Task: estimate the GGA-PBEsol result for Ba2AuO2F (R-3m).
Answer: volume 21.8 Å³/atom

Task: estimate the optB86b-vdW result for the sodium copper telluride NaCu2Te2 (P-3m1, No. 164).
Answer: volume 23.4 Å³/atom

Task: estimate the r²SCAN result for intermetallic YInGaSn (Pmmm, No. 47).
Answer: volume 23.3 Å³/atom

Q: What does GGA-PBEsol give for double perovskite Cs2NaScBr6 (Fm-3m)?
A: The volume is 33.1 Å³/atom.

Task: estimate the r²SCAN result for intermetallic Ni5Rh6Ga (Immm, No. 71).
Answer: volume 12.7 Å³/atom

Q: What does r²SCAN give for the zinc indium gallium sulfide ZnInGaS4 (I-4, No. 82)?
A: The volume is 22.8 Å³/atom.

Q: What does r²SCAN give for lithium trisilicate (Li2Si3O7) (Pbcm, No. 57)?
A: The volume is 11.9 Å³/atom.
In experiments on Li2Si3O7 (Pbcm), the volume is 11.95 Å³/atom (298 K, diffraction).

Task: estimate the GGA-PBEsol result for the nickel tin carbide Ni6Sn2C (Fm-3m, No. 225).
Answer: volume 11.8 Å³/atom

Q: What does r²SCAN give for CsRhSe2 (R-3m)?
A: The volume is 25.6 Å³/atom.

Task: estimate the WC result for antiperovskite Ba3SnO (Pm-3m) (+1.5% biaxial strain in the (001) plane).
Answer: volume 32.1 Å³/atom
In experiments on unstrained Ba3SnO (Pm-3m), the volume is 32.34 Å³/atom (diffraction).

Q: What does r²SCAN give for the molybdenum nickel carbide Mo6Ni6C (Fd-3m, No. 227)?
A: The volume is 12.2 Å³/atom.

Q: What does r²SCAN give for zirconium(IV) oxide (ZrO2) (Pnma, No. 62)?
A: The volume is 14.4 Å³/atom.
Measurements on ZrO2 (P21/c) find a volume of 11.73 Å³/atom (298 K, diffraction).

Task: estimate the r²SCAN result for the nickel tin arsenide Ni8SnAs2 (P-1, No. 2).
Answer: volume 12.2 Å³/atom

Q: What does DFT-LDA give for intermetallic SrZn2Y (Fm-3m, No. 225)?
A: The volume is 23.3 Å³/atom.

Task: estimate the PET-OMat-S (machine-learned potential) result for intermetallic Co4Pt3Mn2 (C2/m, No. 12) (biaxial ε_∥ = -2.4%, (001) plane).
Answer: volume 12.8 Å³/atom

Task: estimate the r²SCAN result for K2CrO3(SO4) (P21/c).
Answer: volume 15.8 Å³/atom